When monoclinic LaMn<sub>3</sub>O<sub>9</sub>Sr<sub>2</sub> in No. 15 is calculated with r2SCAN+U, the d ln M/d ln V is 0.43 and the bulk modulus is 174 GPa. When Ta2O5 in C2/m (at 12 GPa) is calculated with HSE06, the calculated direct gap E<sub>g</sub>,dir is 3.622 eV and the median optical excitation energy is 9.513 eV. In experiments on Ta2O5 (Amm2) at ambient pressure, the band gap is 4.0 eV (powder, diffuse reflectance). We ran SCAN on monoclinic MoO<sub>7</sub>TeZn<sub>2</sub> in No. 4 and found that its cell parameter a is 5.151 Å, its b-axis lattice constant is 8.375 Å, its c lattice constant is 7.244 Å and its β is 99.35 degrees. When the (221) facet of orthorhombic B<sub>2</sub>Cr<sub>2</sub>Ir in No. 58 (Cr<sub>2</sub>B<sub>2</sub> termination above Ir) is calculated with r2SCAN, the scalar surface stress ½ Tr f (positive if tensile) is 2.3 N/m. When triclinic C<sub>11</sub>H<sub>14</sub>O<sub>3</sub> in No. 1 is calculated with r2SCAN+rVV10, the hole effective mass at 7° from the a axis is 3.8 m₀, the hole mass 12° off the (010) normal is 15 m₀ and the effective hole mass along a direction tilted 12° from the normal to the a–b plane is 26 m₀. We ran r2SCAN+rVV10 on cubic Rb<sub>2</sub>Te(111) on cubic Xe(100) and found that its work of separation (WoS) is 0.10 J/m^2, its shortest interfacial contact distance is 3.88 Å and its interface dipole Δ is -0.10 eV. When tetragonal AgBTe<sub>2</sub> in No. 122 is calculated with HSE06, the E<sub>form</sub> is 0.09 eV atom⁻¹. We ran SOGGA on trigonal As<sub>2</sub>LuMg<sub>2</sub> in No. 164 and found that its volume is 21.1 Å³ per atom. When trigonal GeSi<sub>3</sub> in No. 156 ((0001) biaxial strain, ε = +2.4%) is calculated with PET-OMAD-S (machine-learned potential), the elastic strain energy is 13.59 meV atom⁻¹ and the average of the two in-plane principal stresses (tension taken as positive) is 4.238 GPa. When Ba2CuGe2O7 in P-421m is calculated with r2SCAN, the calculated smallest direct gap is 1.43 eV. When Pnma SrZrO3(101) on Pm-3m SrTiO3(100), fit 2 is calculated with r2SCAN+rVV10, the interfacial separation energy per unit area is 3.05 J/m^2, the shortest interfacial contact distance is 1.95 Å and the interface dipole Δ is -2.74 eV. When trigonal AgRhS<sub>2</sub> in No. 164 is calculated with PBEsol, the B<sub>0</sub> is 116 GPa. When mobile holes (h⁺) in tetragonal AlClH<sub>4</sub>Na<sub>2</sub>O<sub>4</sub> in No. 129 is calculated with HSE06 + SOC, the Seebeck coefficient (1e+18 cm⁻³ doping, 900 K) is 815 μV K⁻¹, the Seebeck coefficient (1e+19 cm⁻³ doping, 900 K) is 617 μV K⁻¹, the Seebeck coefficient (1e+20 cm⁻³ doping, 900 K) is 419 μV K⁻¹ and the Seebeck coefficient (1e+21 cm⁻³ doping, 900 K) is 224 μV K⁻¹. When Pd2VO6 in P42/mnm is calculated with HSE06, the calculated E<sub>gap</sub> is 1.25 eV. When hexagonal GaInSSe in No. 186 is calculated with vdW-DF, the lowest zone-center optical phonon frequency (negative if imaginary) is 14.86 1/cm. When tetragonal AlV<sub>3</sub> in No. 123 is calculated with r2SCAN, the CIELAB lightness L* is 78, the CIELAB a* (+ red, − green) is 0.00, the CIELAB b* (+ yellow, − blue) is 4 and the CIE 1976 a,b chroma is 4. When tetragonal AgIr<sub>6</sub>Rh in No. 123 is calculated with PBEsol, the elastic constant C<sub>33</sub> is 491.4 GPa, the elastic constant C<sub>44</sub> is 181.8 GPa, the Poisson's ratio (Voigt–Reuss–Hill average) is 0.288, the aggregate compressional wave velocity V<sub>P</sub> is 5.243 km/s, the S-wave velocity of the polycrystalline material is 2.862 km/s and the Debye temperature derived from elastic moduli is 392.0 K. When tetragonal AuIn<sub>3</sub>P<sub>2</sub>Te<sub>2</sub> in No. 115 is calculated with PBEsol, the G<sub>VRH</sub> is 20.25 GPa, the Young's modulus E in the Hill approximation is 54.36 GPa, the elastic constant C<sub>11</sub> is 85.69 GPa, the elastic constant C<sub>12</sub> is 36.86 GPa, the elastic constant C<sub>13</sub> is 48.74 GPa and the elastic constant C<sub>33</sub> is 76.80 GPa. When orthorhombic Hf<sub>5</sub>Mg<sub>3</sub> in No. 25 is calculated with r2SCAN, the ħω_p (intraband, unscreened) is 2.21 eV, the lowest unscreened intraband plasma energy over electric-field directions is 1.30 eV, the ħω of the lowest plasmon is 15.29 eV, the quasi-static Q<sub>LSPR</sub> (−ε<sub>1</sub>/ε<sub>2</sub>) at 633 nm is 0.21, the solar energy absorption of an opaque layer is 39 % and the VLT (10 nm film) is 21 %. When tetragonal Cu<sub>4</sub>P<sub>5</sub>Rb<sub>2</sub>Rh<sub>2</sub> in No. 139 is calculated with r2SCAN, the E<sub>form</sub> is -0.46 eV atom⁻¹. When monoclinic GeMn<sub>2</sub>Pd<sub>3</sub> in No. 12 is calculated with r2SCAN, the mean atoms-in-molecules (AIM) basin volume for Mn is 11.1 Å3, the mean atoms-in-molecules (AIM) basin volume for Pd is 17.3 Å3 and the mean atoms-in-molecules (AIM) basin volume for Ge is 14.9 Å3. We ran r2SCAN on the (211) facet of alpha-pentatantalum trisilicide in No. 140 and found that its work function Φ is 4.34 eV. When tetragonal GaIrO<sub>4</sub> in No. 109 is calculated with r2SCAN, the B<sub>0</sub> is 241 GPa. When tetragonal CdN<sub>4</sub>Sc<sub>2</sub>Si in No. 121 (under 10 GPa) is calculated with HSE06 (remark: without LO-TO splitting), the top zone-centre optical mode is 847 1/cm. When tetragonal Rh<sub>3</sub>TaZn<sub>2</sub> in No. 123 is calculated with r2SCAN, the interband ε<sub>2</sub> at 3 eV is 16 and the interband ε<sub>2</sub> at 5 eV is 12. When rhombohedral CoCr<sub>3</sub>Mg<sub>2</sub>S<sub>8</sub> in No. 166 is calculated with HSE06, the calculated smallest direct gap is 2.26 eV. When Na2YbWO4(PO4) in Ibca is calculated with r2SCAN shifted to the HSE06 gap, the a-axis refractive index at 589 nm is 1.61, the b-axis refractive index at 589 nm is 1.65 and the refractive index along the c axis at 589 nm is 1.62. We ran r2SCAN on trigonal GaN<sub>6</sub>Sc<sub>2</sub>Y<sub>3</sub> in No. 156 and found that its E<sub>form</sub> is -1.66 eV atom⁻¹. When orthorhombic GaRh<sub>2</sub>Sc<sub>6</sub> in No. 71 is calculated with r2SCAN, the mean atoms-in-molecules (AIM) basin volume for Sc is 14.7 Å3, the mean atoms-in-molecules (AIM) basin volume for Rh is 30.1 Å3 and the mean atoms-in-molecules (AIM) basin volume for Ga is 35.2 Å3. We ran r2SCAN on orthorhombic MgO<sub>2</sub>Sr in No. 62 (T = 300 K) and found that its lattice thermal conductivity κ<sub>L</sub> is 6.9 W m⁻¹ K⁻¹, its lattice thermal conductivity κ<sub>pure</sub> of isotopically pure material is 7.0 W m⁻¹ K⁻¹, its phonon thermal conductivity for a grain size of 100 nm is 5.3 W m⁻¹ K⁻¹, its thermal diffusivity due to phonons is 2.8 mm²/s, its constant-volume heat capacity is 2.43 MJ/(m³ K) and its specific-heat-weighted anharmonic phonon linewidth in percent of frequency is 1.8. When orthorhombic Ag<sub>5</sub>La<sub>6</sub>Ru in No. 65 is calculated with r2SCAN, the CIELAB lightness L* is 79, the CIELAB a* (+ red, − green) is -7, the CIELAB b* (+ yellow, − blue) is 6 and the CIE 1976 a,b chroma is 9. When a Se vacancy (V<sub>Se</sub>) in trigonal CdMgSe<sub>2</sub> in No. 156 (position 1a, x/a = 0, y/b = 0, z/c = 0.63) is calculated with DD-RSH-CAM, the transition level (+2/0) above E<sub>v</sub> is 1.72 eV and the transition level (+2/0) below E<sub>c</sub> is 1.37 eV.